Computed values

crystal, space group, case, functional, result, experimental value
dicesium sulfide (Cs₂S), Fm-3m, -, r2SCAN, dω/dP of the highest-frequency Γ-point mode 18.02 cm⁻¹ per GPa; Gruneisen parameter of the highest-frequency Gamma-point phonon 2.09; pressure-induced shift rate of the highest-frequency Raman peak 6.61 cm⁻¹ per GPa; minimum Grüneisen parameter of zone-center modes above 50 cm⁻¹ 1.61; bulk modulus K under hydrostatic loading 15 GPa; highest zone-centre vibrational wavenumber excluding the longitudinal-optical (LO) shift 132 cm⁻¹, -
ScInAl2S6, R3, -, PBEsol, static εr 19.3, -
scheelite-type lanthanum orthoarsenate, -, -, r2SCAN, calculated Eg 4.94 eV, -
Ti2Ag, I4/mmm, +1.5% biaxial strain in the (001) plane, r2SCAN, density of states N(E) averaged over approximately EF ± 0.2 eV 0.495 states/eV per atom; ⟨vF⟩ 4.087 10⁵ m/s; directionally averaged bare plasma frequency 3.826 eV; Drude ħω_p (ab-plane component) 3.586 eV; unscreened plasma frequency along c 4.266 eV; ρ0λ averaged over transport directions 15.98 10⁻¹⁶ Ω m², -
CaCoO₃, Fddd, -, "a learned potential, on a structure that the potential relaxed and DFT didn't", "volume after relaxation with a machine-learning interatomic potential instead of DFT 11.95 A^3/atom; energy of formation ΔEf from a machine-learned interatomic potential at the geometry optimized with that potential rather than DFT -1.920 eV atom⁻¹; MLP-predicted formation energy with respect to competing phases for a structure relaxed by the MLP only, without DFT 137 meV atom⁻¹", -
LiMgN₄PSi, I-4, -, HSE06, calculated smallest direct gap 5.50 eV, -
ZrRuPtSi2, I-4m2, -, SevenNet-0 (machine-learned potential), polycrystalline shear modulus in the Voigt-Reuss-Hill approximation 17.49 GPa; Young's modulus (Voigt–Reuss–Hill average) 50.86 GPa; second-order elastic constant C11 217.0 GPa; second-order elastic constant C12 140.6 GPa; second-order elastic constant C13 174.9 GPa; second-order elastic constant C33 299.8 GPa, -
Br₃CoRb, P6₃/mmc, -, r2SCAN+rVV10, volumetric mass density 4.54 g/cm3; formation energy with respect to competing phases 20 meV atom⁻¹; energy of cohesion 3.23 eV atom⁻¹, -
tetragonal thallium indium selenide, -, -, PBEsol, second-order elastic constant C44 12.92 GPa; Hill-averaged Poisson ratio 0.288; longitudinal sound velocity vl (polycrystalline) 2.615 km/s; polycrystalline transverse sound velocity 1.426 km/s; Debye characteristic temperature from elastic data 157.5 K, "C44 = 11.88 GPa (single crystal, ultrasonic pulse-echo overlap)"
Ag₂LiMg, Fm-3m, -, r2SCAN, calculated Eg 0.00 eV, -
cubic sodium tetraselenoantimonate, -, -, r2SCAN+rVV10, binding energy of the lowest excitonic state corrected for screening by lattice polarisation 0.0747 eV; radius of the lowest-energy exciton including ionic screening 10.0 Å; upper phonon energy cutoff capturing nine-tenths of the lattice contribution to screening 33 meV; relative decrease in lowest-exciton binding energy from ionic screening 48 %; ratio of direct exciton binding energy to highest polar phonon energy 2.26, -
MnFeNbO6, R3, element: Li, derived from the filling of voids (a learned potential's choice of filling), Li intercalation capacity 87 mAh/g, -
ZrVN, P4/nmm, -, PBE, volume per atom 12.9 A^3/atom, -
BeC₂N₂, P-43m, -, "a learned potential, quasi-harmonic to first order, on a structure that the potential relaxed and DFT didn't", MLIP-predicted c-axis CTE at room temperature -8.7 10⁻⁶/K, -
Fe₉Pd₂Pt, P4/mmm, -, EAM (force field), minimum optical phonon frequency ω_min at the Γ point (imaginary modes negative) 76.64 cm⁻¹, -
hydridosilsesquioxane (H₂Si₂O₃), R-3, -, r2SCAN+rVV10, ΔEf -1.93 eV atom⁻¹, -